[DFT-PBEsol] Au3 Hf5 in P4/mmm (remark: without LO-TO splitting): highest zone-center phonon = 161 cm-1
[DFT-r2SCAN] 15R-zinc(II) sulfide (remark: without LO-TO splitting): highest zone-center phonon = 341 cm-1 [observed: ZnS (F-43m): highest zone-centre phonon = 277.5 cm⁻¹ (16 K, Raman scattering)]
[HISS] Ca2RuNiGe2 in P-4m2 (remark: without LO-TO splitting): highest zone-center phonon = 269 cm-1
[DFT-r2SCAN] Al1 B8 Mg3 in P6/mmm (remark: without LO-TO splitting): highest zone-center phonon = 881 cm-1
[r²SCAN+U] SrMo2O2(P2O7)2 in P21/c (remark: without LO-TO splitting): highest zone-center phonon = 1236 cm-1
[DFT-HSE06] Cu2 In1 in Cmcm (remark: without LO-TO splitting): highest zone-center phonon = 202 cm-1
[PET-OMAD-S (machine-learned potential)] ZnTe in P6422 (remark: without LO-TO splitting): highest zone-center phonon = 204 cm-1 [observed: ZnTe (F-43m): highest zone-centre phonon = 176.8 cm⁻¹ (inelastic neutron scattering at room temperature)]
[PET-OMat-S (machine-learned potential)] TaPd8 in I4/mmm (remark: without LO-TO splitting): highest zone-center phonon = 204 cm-1
[rVV10] SrO4Br2 in Ccce (remark: without LO-TO splitting): highest zone-center phonon = 685 cm-1
[DFT-PBEsol] Ag2CuSbSe4 in I-4 (remark: without LO-TO splitting): highest zone-center phonon = 212 cm-1
[SevenNet-l3i5 (machine-learned potential)] Ba1 O3 Sb1 in C2/m (remark: without LO-TO splitting): highest zone-center phonon = 548 cm-1 [observed: Ba1 O3 Sb1 (breathing-distorted cubic perovskite, Fm-3m): highest zone-centre phonon = 672 cm⁻¹ (powder, Raman scattering)]
[DFT-r2SCAN] PtSnTe in P213 (remark: without LO-TO splitting): highest zone-center phonon = 180 cm-1
[DFT-r2SCAN] Al1 In1 S4 Zn1 in I-4 (remark: without LO-TO splitting): highest zone-center phonon = 446 cm-1
[r²SCAN+rVV10] alpha-germanium(II) selenide in Pnma (remark: without LO-TO splitting): highest zone-center phonon = 236 cm-1 [observed: GeSe (gamma, hexagonal layered, P63mc): highest zone-centre phonon = 269 cm⁻¹ (Raman spectroscopy)]
[DFT-PBEsol] Al5 W2 in P4/mbm (remark: without LO-TO splitting): highest zone-center phonon = 402 cm-1
[r²SCAN+rVV10] Cl6 Mg1 Zr1 in P-31c (remark: without LO-TO splitting): highest zone-center phonon = 386 cm-1